First-principles data

crystal  space group  system  functional  remark  result  experiment
orthorhombic AgAsK2  Cmcm  -  r²SCAN+rVV10  -  energy separation between the two highest valence bands 0.23 eV  -
monoclinic As4B2GaIn  Cm  under 10 GPa  r2SCAN  -  lattice parameter a 12.00 Å; lattice parameter b 3.589 Å; unit-cell edge length c 6.518 Å; density 6.059 g/cm³; mean NN distance 2.144 Å; shortest center-to-vertex distance in the Ga coordination polyhedron 2.357 Å  -
rhombohedral Al6C3N2  R-3m  -  HSE06  -  theoretical energy band gap 1.4 eV  -
La2Pd3Ge5  Ibam  -  r2SCAN  -  lanthanum electric field gradient (Vzz) -3.06 ×10²¹ V/m²; lanthanum electric field gradient (EFG) asymmetry parameter 0.15; unsigned quadrupole coupling constant (QCC) of La 15.2 MHz; highest ν_NQR(La) 3.26 MHz  -
orthorhombic HgNa2S2  Pbca  -  r2SCAN  -  average atomic basin volume of sodium from Bader analysis 10.0 Å^3; average atomic basin volume of mercury from Bader analysis 30.1 Å^3; average atomic basin volume of sulfur from Bader analysis 36.8 Å^3  -
Mg6Cu16Si7-type Ge7Ni16Zr6  -  -  r2SCAN  -  g(EF) 0.58 per eV per atom  -
LuO3Rh perovskite  -  -  r2SCAN  -  theoretical direct band gap 1.37 eV  band gap = 2.2 eV (perovskite, approximate value)
monoclinic Bi2LaRh3  P21/m  -  r2SCAN  -  shortest La–Rh distance 2.63 Å; shortest Rh–Bi distance 2.74 Å; distance between nearest rhodium atoms 2.75 Å  -
monoclinic Al6NiTi  C2/m  ordered, space group C2/m, 50% unlike pairs  MACE-MPA-0 (machine-learned potential)  doubtful: it relaxed to a cell whose proportions differ from the given one's by over 8%  average volume per atom 15 Å³/atom  -
orthorhombic CrLaN2  Cmce  -  r2SCAN  -  bare plasma frequency ωpl 2.14 eV; root-mean-square Fermi velocity 2.41 ×10⁵ m/s; ρ·λ 28.2 ×10⁻¹⁶ Ω m²; lowest plasma frequency ωp 1.87 eV; Drude plasma energy (maximum over directions) 2.43 eV; product of resistivity and electron mean free path along the most favourable axis 21.9 ×10⁻¹⁶ Ω m²  -
HfTi2C3  P-3m1  -  r2SCAN  -  interband part of Im ε(ω) at a photon energy of 3 eV 14; interband part of Im ε(ω) at a photon energy of 5 eV 11  -
monoclinic Cu3P11  Cm  -  r2SCAN  -  average atomic basin volume of copper from Bader analysis 14.7 Å^3; average atomic basin volume of phosphorus from Bader analysis 18.9 Å^3  -
tetragonal Ba2GaIn3Zn4  P-4m2  -  r2SCAN  -  enthalpy of formation -0.4 eV/atom  -
monoclinic zirconium dioxide  P21/c  tantalum replacing zirconium neighboring chlorine replacing oxygen  PBE0  -  trap level Et − Ev (+2/+4) 0.78 eV; trap level Et − Ev (+1/+2) 4.49 eV; trap level Et − Ev (0/+1) 4.94 eV; trap level Et − Ev (−2/0) 5.42 eV  -
tetragonal AgGaS4Zn2  I-42m  -  r2SCAN  -  average volume per atom 20 Å³/atom  -
monoclinic Fe2Ga5Y4  P2/m  -  r2SCAN  -  modulus of rigidity 32.2 GPa; elastic modulus (E) 84.1 GPa; Poisson ratio 0.31; density 5.81 g/cm³; modulus of hydrostatic compression 71.7 GPa; universal elastic anisotropy (AU) 0.77  -
orthorhombic Ta13W3  Amm2  -  r2SCAN  -  optical absorption per unit volume of a small spherical particle in water between 400 and 700 nm 15 μm²/μm³; optical absorption per unit volume of a small spherical particle in water between 700 and 1350 nm 5.8 μm²/μm³  -
tetragonal AsPd6  P4/mmm  -  r²SCAN, quasi-harmonic to first order  -  direction-averaged linear expansion coefficient αL(300 K) computed with the r2SCAN functional 12.2 ppm/K; linear thermal expansivity α averaged from 300 K to 1000 K using the r2SCAN meta-GGA 12.8 ppm/K; r2SCAN Grüneisen parameter γ at 300 K 2.35; constant-volume thermal pressure coefficient at 300 K from the r2SCAN functional 6.05 MPa/K  -
CuO  P42/mmc  -  r2SCAN  -  modulus of rigidity 29.5 GPa; elastic modulus (E) 83.6 GPa; Poisson ratio 0.42; density 6.14 g/cm³; modulus of hydrostatic compression 159 GPa; universal elastic anisotropy (AU) 15  CuO (C2/c): shear modulus = 47 GPa (polycrystal, measured elastic data extrapolated to full density), Young's modulus = 125 GPa (polycrystal, measured elastic data extrapolated to full density), Poisson's ratio = 0.31 (polycrystal, measured elastic data extrapolated to full density); CuO (monoclinic, C2/c): density = 6.45 g/cm³ (293 K)
tetragonal LaNiRhSi2  I-4m2  -  PBEsol  -  mean density of states in a window of roughly ±0.2 eV centred on EF 0.908 states/eV per atom  -
monoclinic Mo9Ta  P21/m  -  r2SCAN  -  tantalum 5d occupation number per atom 3.9; barycentre of the filled part of the Ta 5d band referenced to the Fermi energy -2.62 eV; molybdenum 4d occupation number per atom 5.2; barycentre of the filled part of the Mo 4d band referenced to the Fermi energy -2.85 eV  -
tetragonal La2MgPt4Sb3  P-4m2  -  r2SCAN  -  optical absorption per unit volume of a small spherical particle in water between 400 and 700 nm 17 μm²/μm³; optical absorption per unit volume of a small spherical particle in water between 700 and 1350 nm 8.0 μm²/μm³  -
triclinic Al3O6V  P-1  (-111)-oriented surface  r²SCAN+U  -  specific surface energy 1.7 J m-2  -
rhombohedral Br6Na3Sm  R-3  hafnium replacing samarium, Δμ at the growth limit of lowest defect ΔHf  r²SCAN+rVV10 with HSE06 band edges  -  formation energy for EF in the middle of the band gap -0.38 eV  -